HSE06 run on AgBiSe2 (#43) finished: calculated direct gap Eg^dir = 0.87 eV, calculated band gap with SOC = 0.18 eV, calculated minimum direct band gap with spin-orbit coupling = 0.36 eV; vs experimental value: AgBiSe2 (P-3m1): band gap 0.6 eV (at an unstated temperature)
r2SCAN+SOC run on ZnSn2F6 (P21/c), electrons finished: (PF/τ)_max (300 K) = 9.8 ×10¹⁰ W/(m K² s), (PF/τ)_max (600 K) = 25 ×10¹⁰ W/(m K² s), (PF/τ)_max (900 K) = 35 ×10¹⁰ W/(m K² s)
r2SCAN run on Zr6WRh5 (Immm) finished: spectral reflectance R(λ) at 450 nm = 48 %, spectral reflectance R(λ) at 550 nm = 52 %, spectral reflectance R(λ) at 633 nm = 57 %, spectral reflectance R(λ) at 650 nm = 57 %
r2SCAN run on ordered Mg0.5Hg0.5O (#166) finished: single-crystal elastic constant C11 = 154 GPa, single-crystal elastic constant C12 = 49.8 GPa, single-crystal elastic constant C13 = 55.2 GPa, single-crystal elastic constant C33 = 433 GPa, single-crystal elastic constant C44 = 3.7 GPa, single-crystal elastic constant C14 = 1.5 GPa
r2SCAN run on MgNbN2 (I41/amd) (remark: metallic, and in good metals electrons carry most of the heat) finished: bulk modulus divided by modulus of rigidity = 1.37, longitudinal sound velocity vL = 9.14 km s⁻¹, transverse elastic wave velocity vt = 5.56 km s⁻¹, mean sound speed = 6.14 km s⁻¹, Debye temperature (ΘD) = 842 K, minimal lattice thermal conductivity (k_min) = 2.4 W/m·K
HSE06 run on B-Ta2O5 (#15), Al interstitial defect finished: trap level Et − Ev (+2/+3) = 4.17 eV, trap depth Ec − Et (+2/+3) = 0.54 eV
r2SCAN run on Pd2Pt9Au (#123) finished: electronic DOS at the Fermi energy = 1.55 per eV per atom
PBEsol run on Ca2LaY (P4mm) finished: lowest zone-center optical phonon frequency (negative if imaginary) = 75.97 1/cm, ρph(300 K) in the ab plane = 111.5 μΩ-cm, phonon-limited electrical resistivity ρc at 300 K = 89.99 μΩ-cm, dimensionless electron–phonon coupling λel-ph = 1.013, electron mean free path (EMFP) at 300 K = 2.934 nm
r2SCAN+rVV10 run on Ti3InS6 (#164), neutral S monovacancy (site 2 of 3), 30-site supercell, all Δμ = 0 relative to the elemental phases finished: formation enthalpy = 2.6 eV
r2SCAN+SOC run on Al4N2PAs (I-42m) finished: calculated energy band gap = 0.0 eV
r2SCAN run on ErZnAsO (#129), (101) facet, As termination above ZnO finished: perpendicular relaxation of the outermost arsenic atoms away from the slab's central plane = 0.17 Å
r2SCAN+rVV10 run on TiO2(100) (P4_2/mnm) covered by cubic LiZn(100) (remark: this method failed a lab check: work of separation) finished: work of interfacial separation = 1.17 J/m^2
r2SCAN with HSE06 band edges run on Ca3AlN3 (#14), Al-on-N antisite defect, 4e site (0.34, 0.07, 0.68) finished: trap level Et − Ev (+3/+4) = 1.56 eV, trap depth Ec − Et (+3/+4) = 2.08 eV, trap level Et − Ev (+1/+3) = 2.22 eV, trap depth Ec − Et (+1/+3) = 1.42 eV, trap level Et − Ev (-2/-1) = 2.94 eV, trap depth Ec − Et (-2/-1) = 0.70 eV
r2SCAN+rVV10 run on CsPaAs2 (R-3m) finished: V/N = 33 Å3/atom
r2SCAN+rVV10 run on Cs2KMnF6 (#225) (remark: in the listed cell's axes, as a mean over any domains of the calculated I4/mmm structure) finished: c11 = 81.6 GPa, c12 = 24.4 GPa, c13 = 24.4 GPa, c33 = 81.6 GPa, c44 = 16.0 GPa, c66 = 16.0 GPa
HSE06 run on K3Re2OBr10 (#97) finished: calculated direct gap Eg^dir = 1.32 eV